## pyrochlore La$_{2}$Zr$_{2}$O$_{7}$(110)/fcc Rh(110) interface
r²SCAN+rVV10 results
remark: an idealized interface; this method failed its lab check
clamped-ion interfacial 1/C: 3.8 m²/F
ΔEOT in the optical (ion-clamped) limit: 1.3 Å

## amorphous Al2SiO5, Cr on Al's site, mean over sites
HSE results
remark: this method failed its lab check; a learned potential made the glass; HSE06 spreads holes too much in silica
U_eff (q = +1): 1.39 eV
U_eff (q = 0): 2.19 eV

## LiIn$_{5}$S$_{4}$Se$_{4}$ [P$\bar{4}$2m, #111], +1% axial strain in the [110] direction
GGA-PBEsol results
electron effective mass m*: 0.14 m_e

## spinel Co$_{2}$TiO$_{4}$ [Fd$\bar{3}$m, #227]
r²SCAN results
maximum on-site magnetic moment: 2.56 Bohr magnetons
J$_{s}$: 0.94 T
energy advantage of parallel spin alignment over the best alternative arrangement: 6 meV per magnetic atom
lab value: Co2TiO4 (alloy, Fd-3m): ordered moment 2.11 μB (for Co, 1.6 K, neutron powder diffraction)

## C$_{15}$H$_{15}$FN$_{2}$OS [Cc, #9]
r²SCAN+rVV10 shifted to the HSE06 gap results
principal refractive index at 589 nm (4° from a): 1.58
n (E ∥ b, λ = 589 nm): 1.98
refractive index at 589 nm nearly normal to the ab plane: 2.14

## Mg$_{3}$Rh$_{2}$Si [Fd$\bar{3}$m, #227]
HSE results
calculated band gap E$_{g}$: 0.00 eV

## KPbInCl$_{4}$ [I4mm, #107]
r²SCAN+rVV10 results
V$_{zz}$(In): -19.2 ×10²¹ V/m²
η$_{Q}$(In): 0.00
magnitude of C$_{Q}$(In): 358 MHz
position of the highest-frequency peak in the indium NQR spectrum: 59.6 MHz

## Ra$_{2}$YbMoO$_{6}$ [R$\bar{3}$m, #166]
r²SCAN+U results
calculated band gap E$_{g}$: 0.00 eV

## P-43m Cu3TaS4(110) on F-43m AlAs(110)
r²SCAN+rVV10 results
minimum interfacial distance: 2.31 Å

## LiPa$_{3}$O$_{8}$ [Pm$\bar{3}$m, #221]
HSE results
low-frequency dielectric constant: 36.4

## Nd$_{2}$FeIrO$_{6}$ [P4/mmm, #123]
GGA-PBEsol results
heat of formation: -2.03 eV/atom

## Sr$_{5}$CaMg$_{2}$Ag$_{4}$ [I4/mmm, #139], using the BaSr$_{5}$Mg$_{2}$Ag$_{4}$ cell parameters
r²SCAN results
wavenumber of the lowest-lying optical phonon at the Brillouin zone centre (negative if imaginary): 34.64 1/cm

## Mg$_{4}$ZnHgAs$_{4}$ [P3m1, #156], -3% axial strain in the [0001] direction
r²SCAN results
calculated minimum direct energy gap: 0.670 eV

## Sc$_{2}$Nb$_{3}$Ge$_{4}$ [P2$_{1}$/c, #14]
r²SCAN results
mean atomic volume: 17.6 Å³ per atom

## 6H-SiC, Te-on-Si substitution (site 1 of 3), 1/24 substitution
r²SCAN results
lattice parameter a: 3.103 Å
lattice parameter c: 15.21 Å
mean dopant-site bond length (CN = 4): 2.108 Å
volume change per atom: 2.280 %

## Zn$_{2}$Co$_{3}$O$_{8}$ [P6$_{3}$mc, #186]
r²SCAN+U results
maximum on-site magnetic moment: 0.82 Bohr magnetons
J$_{s}$: 0.00 T
energy advantage of parallel spin alignment over the best alternative arrangement: -1 meV per magnetic atom